First-principles data

- ordered Cs$_{0.2}$K$_{0.8}$Br [Immm], temperature: 300: PET-OMAD, anharmonic (SCPH), at 300 K (on a structure that the potential relaxed and DFT didn't) MLIP-based SCPH volume V at T = 300 K 39.05 A^3/atom, SCPH vibrational entropy S$_{vib}$ at 300 K (MLIP) 103.2 J/(mol K)
- Au [Fm-3m]: PBEsol coefficient of linear expansion at 300 K averaged over the three principal axes 14.25 ×10⁻⁶ K⁻¹, Grüneisen constant γ at 300 K 3.151, constant-pressure heat capacity at 300 K 25.69 J/(mol K), S(298.15 K) 47.74 J/(mol K) [observed: linear thermal expansion coefficient = 14 10⁻⁶/K (fcc, 273 to 373 K), Grüneisen parameter = 2.95 (295 K, thermodynamic definition), heat capacity = 25.4 J/(mol K) (298.15 K, evaluated compilation), standard entropy = 47.4 J/(mol K) (fcc, 298 K)]
- SrMg$_5$Sn$_3$ [P4/mmm], element: Sr: PBEsol, harmonic, at constant volume constant-volume heat capacity at 298 K (PBEsol, harmonic approximation) 214.2 J/(mol K)
- CaIrSi$_3$ [I4mm]: PET-OMAD, quasi-harmonic to first order, at constant pressure (on a structure that the potential relaxed and DFT didn't) MLIP-predicted specific heat at constant pressure at 300 K 115.5 J/(mol K)